Simulation summary

Within HSE06 hybrid DFT, NaSr2LaSe4 in P2/m, No. 10 is found to have a theoretical lowest direct bandgap of 2.281 eV.
Within HISS, RbBrF2 in R-3m, No. 166 (-1.5% biaxial strain in the (0001) plane) is found to have a theoretical lowest direct bandgap of 5.516 eV.
BaTiF6 in R-3m, No. 166 was studied in HLE17, where its theoretical lowest direct bandgap equals 4.570 eV.
CaTiF6 in Fm-3m, No. 225 was studied in HSE06 hybrid DFT, where its theoretical lowest direct bandgap equals 7.072 eV.
Within r2SCAN meta-GGA, SrCa2NP in P4/mmm, No. 123 is found to have a theoretical lowest direct bandgap of 0.714 eV.
Within HSE06 hybrid DFT, beta-Li3N in P63/mmc is found to have a theoretical lowest direct bandgap of 3.369 eV.
Within HISS, K2LuTlI6 in R3, No. 146 is found to have a theoretical lowest direct bandgap of 4.538 eV.
Within r2SCAN meta-GGA, Na3Li3TePo2 in Imm2 (+2.25% uniaxial strain along [001]) is found to have a theoretical lowest direct bandgap of 2.309 eV.
Within GW (G0W0@r2SCAN), the (110) surface of SnSe in I4/m (12.1 Å film) is found to have a theoretical lowest direct bandgap of 2.461 eV. In the lab, bulk SnSe (orthorhombic (GeS-type, Pnma)) shows a smallest direct gap of 1.07 eV (single crystal, 20 K, photoreflectance).
BaMgO2 in Pnma was studied in HSE06 hybrid DFT, where its theoretical lowest direct bandgap equals 4.881 eV.
AgCuInGaTe4 in I-4, No. 82 was studied in HSE06 hybrid DFT, where its theoretical lowest direct bandgap equals 1.090 eV.
Within HISS, a (100) slab of KGeF3 (about 14 Å thick (on the ordered crystal's own axes)) is found to have a theoretical lowest direct bandgap of 4.935 eV.